formula; symmetry; case; functional; remark; E_form [eV atom⁻¹]; lab value
A15 Fe; -; -; r2SCAN meta-GGA; -; 0.08; -
rhombohedral RhScAl2S6; R-3; -; r²SCAN+D3(BJ); -; -1.31; -
orthorhombic LaZn5; Cmmm; -; r2SCAN meta-GGA; -; -0.10; LaZn5 (P6/mmm): formation enthalpy = -188 kJ/mol (at 298 K, by solution calorimetry in tin)
trigonal Sn2As; P-3m1; -; r²SCAN+rVV10; -; 0.01; -
tetragonal HfVO4; P-421m; -; TPSS; doubtful: it includes the strain energy of another functional's geometry; -2.90; -
rhombohedral SrNiF6; R-3; -; r2SCAN meta-GGA; -; -2.71; -
monoclinic Hg2GeBi4; Pm; -; r²SCAN+rVV10; -; 0.05; -
monoclinic CaTe2O5; P21/c; -; r2SCAN meta-GGA; -; -1.76; -
trigonal Tl6SeS2; P31m; -; HSE06+D3; -; -0.36; -
rhombohedral Sb4Te3; R-3m; -; DFT-LDA; -; -0.08; -
monoclinic Hg2SiGe2; Cm; -; DFT (PBEsol); -; 0.22; -
orthorhombic TiCo2CuAlGa; Pmm2; Pmm2 ordered phase, 50% dissimilar pairs; DFT (PBEsol); -; -0.39; -